Simulation summary

## BaAgScS₃ in P2₁/m
r2SCAN with spin–orbit coupling results
remark: The undoped crystal's own electrons and holes change the coefficient by 10 μV/K or more up to 10¹⁸ per cm³ at 900 K, and the second set's often at heavier doping and lower temperature too. Those values hang on the gap, and on giving electrons and holes the same relaxation time. r2SCAN usually makes a gap too narrow. HSE06 gives these bands a gap of 1.66 eV
undoped Seebeck coefficient at 600 K in the density-of-states scattering model: -589 μV K⁻¹
undoped Seebeck coefficient at 900 K in the density-of-states scattering model: -442 μV K⁻¹

## Ti8AlC4 in P63/mmc, double counting: fixed, bands: r2scan, kelvin: 600
r2SCAN+DMFT at 600 K with a fixed double counting, paramagnetic results
gap in the paramagnetic DMFT spectral function: 0.0 eV
mass renormalisation factor within DMFT: 1.14
DMFT instantaneous local magnetic moment: 1.553 μ_B

## Hf₄Sn₂N₃ in C2/m
r2SCAN results
shear modulus μ: 83 GPa
E-modulus: 207 GPa

## Y₃AlO₆ in Cmc2₁, interstitial Y
r2SCAN with HSE06 band edges results
free-to-bound emission linewidth at 300 K (hole capture in charge state +2): 0.60 eV

## CdZn₄Te₄Se in Imm2, Li atom occupying a Cd lattice site
r2SCAN+rVV10 with HSE06 band edges results
acceptor level (0/1-) above E_v: 0.04 eV
acceptor level (0/1-) below E_c: 1.98 eV

## BaCl₂·H₂O in Pnma, interstitial O
r2SCAN with HSE06 band edges results
double donor level (2+/1+) below E_c: 6.52 eV
donor level (1+/0) above E_v: 0.98 eV
donor level (1+/0) below E_c: 5.63 eV
transition level (0/2-) above E_v: 2.73 eV
transition level (0/2-) below E_c: 3.89 eV

## CsNaSe in P4/nmm
r2SCAN+rVV10 results
principal EFG component V_zz at the Cs site: 1.17 ×10²¹ V/m²
asymmetry parameter of the electric field gradient at Cs: 0.00
modulus of the cesium nuclear quadrupole coupling e²Qq/h: 0.097 MHz
Cs NQR frequency ν_NQR (highest line): 0.021 MHz
principal EFG component V_zz at the Na site: 0.38 ×10²¹ V/m²
asymmetry parameter of the electric field gradient at Na: 0.00

## Cs₂NaAuBr₆ in I4/mmm
r2SCAN+rVV10 results
convex hull distance ΔE_hull: 50 meV per atom
cohesive energy: 2.80 eV per atom
density: 4.71 g/cm3
energy of formation including the spin-orbit interaction: -1.256 eV per atom

## BaAl₅ in P6/mmm
LDA results
theoretical E_g: 0.00 eV

## GdAlO₃(110) grown on K₂Se(111)
r2SCAN+rVV10 with HSE06 band edges results
remark: 4f levels left out
VBO (GdAlO₃ − K₂Se): -2.95 eV
CBO (GdAlO₃ − K₂Se): 0.923 eV

## NbV₄Mn₅ in P4/mmm
r2SCAN results
Nb 4d partial density of states at the Fermi level per eV per Nb atom: 0.35
V 3d partial density of states at the Fermi level per eV per V atom: 0.58
Mn 3d partial density of states at the Fermi level per eV per Mn atom: 0.28

## La₂NiPd₃Al₄ in P4̄m2
r2SCAN results
imaginary part of the interband dielectric function at 0.5 eV: 93
imaginary part of the interband dielectric function at 0.75 eV: 51
imaginary part of the interband dielectric function at 1 eV: 33
imaginary part of the interband dielectric function at 1.25 eV: 24
imaginary part of the interband dielectric function at 1.5 eV: 18
imaginary part of the interband dielectric function at 2 eV: 11

## AgNbO₃/Ca₀.₅Ba₀.₅TiO₃, (001) orientation, at the in-plane lattice constant of SrTiO₃
a dielectric-dependent hybrid with spin–orbit coupling results
remark: this method failed a lab check: barrier for electrons
CBO (Ca0.5Ba0.5TiO3 − AgNbO3): 0.561 eV

## Rb₂NaTl₃Cl₆ in C2/m
r2SCAN+rVV10 results
NN Na–Cl separation: 2.83 Å
NN Tl–Cl separation: 3.10 Å
NN Rb–Cl separation: 3.20 Å

## hcp Au in P63/mmc
HSE12s results
theoretical E_g: 0.00 eV
measured: Au (Fm-3m): band gap 0 eV (a metal, no gap)

## MnPS₃ in P2₁/c
r2SCAN results
total magnetic moment per atom: 0.00 Bohr magnetons per atom

## Ta₂V₄O₉ in P1̄
r2SCAN+U results
highest magnetic moment on any atom: 2.12 μ_B
saturation magnetization: 0.00 T
energy of the lowest non-ferromagnetic order relative to the ferromagnetic state: -179 meV per magnetic atom

## MgZnNa4Si2Se8 in Amm2, at 1 GPa
PBEsol results
theoretical E_g: 1.14 eV

## Ca3Cr2Si3O12 in Ia-3d
vdW-DF2 results
atomic volume: 11.5 Å³/atom
measured: volume 10.79 Å³/atom (diffraction)

## perovskite YTiO₃
r2SCAN+U results
gravimetric heat capacity (T = 300 K): 0.544 J g⁻¹ K⁻¹

## Ba₃Fe₂Sc₂As₂O₅ in I4/mmm, double counting: fixed, bands: pbesol, kelvin: 600
PBEsol+DMFT at 600 K with a fixed double counting results
DMFT magnetic-ion character of the band-edge states (lesser of the two edge values, 0 if there is no gap or a broad band defines it): 0.00 %

## LaTe₂ in Pma2
r2SCAN+rVV10 results
NN Te–Te separation: 3.05 Å
NN La–Te separation: 3.27 Å

## P63/m Si3N4(11-20) on P42/mnm TiO2(110)
r2SCAN+rVV10 results
work of separation W_sep: 2.17 J m-2
minimum atom–atom distance between film and substrate: 1.65 Å
interface dipole (ID): 1.51 eV

## ordered Mg₀.₂Cd₀.₈Te in R3m
r2SCAN with spin–orbit coupling results
undoped electrical conductivity over relaxation time along the a axis at 600 K: 3.4e-05 ×10¹⁸ per Ω m s
undoped electrical conductivity over relaxation time along the a axis at 900 K: 0.0029 ×10¹⁸ per Ω m s

## CsPuGeS3 in P21/m
r2SCAN+rVV10 shifted to the HSE06 gap results
theoretical absorption onset relative to the band gap: 0.21 eV
α_direct at λ = 589 nm: 3.7 per μm
theoretical maximum power conversion efficiency of a 0.5 μm thick solar cell from direct absorption: 26.6 %

## La₄RuIr₂ in C2/m
r2SCAN results
principal EFG component V_zz at the Ru site: -8.94 ×10²¹ V/m²
asymmetry parameter of the electric field gradient at Ru: 0.66
modulus of the ruthenium nuclear quadrupole coupling e²Qq/h: 99.5 MHz
Ru NQR frequency ν_NQR (highest line): 27.8 MHz

## Fm-3m Li2S(110) on R-3 CaSnF6(01-12)
r2SCAN+rVV10 with HSE06 band edges results
VBO (Li₂S − CaSnF₆): 5.26 eV
CBO (Li₂S − CaSnF₆): 1.61 eV

## Y₂NiIrGa₄ in Amm2
r2SCAN results
per-atom electron population of the occupied Ga(4s) states: 1.1
occupied Ga 4s band centre relative to E_F: -6.69 eV
per-atom electron population of the occupied Ga(4p) states: 2.2
occupied Ga 4p band centre relative to E_F: -2.99 eV

## pyrochlore Bi₂Zr₂O₇
HSE06 results
theoretical smallest direct band-gap energy E_g,dir: 4.03 eV
theoretical E_g^SOC: 3.45 eV
theoretical SOC-corrected minimum direct gap: 3.48 eV
measured: Bi2Zr2O7 (defect fluorite, Fm-3m): band gap 2.27 eV (powder, UV-Vis-NIR diffuse reflectance)

## Ga2Te2Se in Cc
r2SCAN and r2SCAN+rVV10 results
largest component of the Pockels tensor: 9.08 pm/V
maximum n³r: 221 pm/V
largest electro-optic n³r normalised to the permittivity along the field: 16.9 pm/V

## Sr2LaNbO6 in R-3
r2SCAN+D3(BJ) results
atomic volume: 15.1 Å³/atom

## MgCdTeSe in R3m, at a temperature of 300 K
r2SCAN+rVV10 results
frequency below which phonons contribute 50% of κ_L in 100 nm grains: 53 cm⁻¹
frequency below which phonons contribute 90% of κ_L in 100 nm grains: 99 cm⁻¹